Calculated properties

| compound | symmetry | system | method | computed band gap [eV] | experiment |
|---|---|---|---|---|---|
| Ba15SrBi8Al8O48 | F-43m | - | r2SCANh | 1.3 | - |
| KSbTe2 | P4mm | - | LDA | 0.2 | - |
| triclinic Ga2BaSiS6 | P1, #1 | - | r2SCANh | 3.9 | Ga2BaSiS6 (alloy, R3): band gap 3.75 eV |
| rhombohedral YLi2RbCl6(11-20) surface | R-3, #148 | 6.5 Å slab | HSE06 | 6.1 | - |
| rhombohedral Ni3Co3Ru2Ta2Ti2 | R3m, #160 | 1/1 superlattice | HSEsol | 0.0 | - |
| tetragonal Zn3Sr2As2O2 | I4/mmm, #139 | - | GW (G0W0@r2SCAN) | 1.7 | - |
| CuGa0.875B0.125S2 | I-42d | random alloy | HSE06 | 2.3 | - |
| trigonal BaBe2P2O8 | P-3m1, #164 | - | HSE06 | 6.8 | - |
| orthorhombic Al9TaTi2 | Fmmm, #69 | - | HSE06 | 0.0 | - |
| SrMgPtSi2 | F222 | - | HSE06 | 0.0 | - |
| orthorhombic Na2Se | Fdd2, #43 | - | RS-DDH | 3.3 | - |
| tetragonal Ga3Cs2 | I4/mmm, #139 | - | HSE06 | 0.2 | - |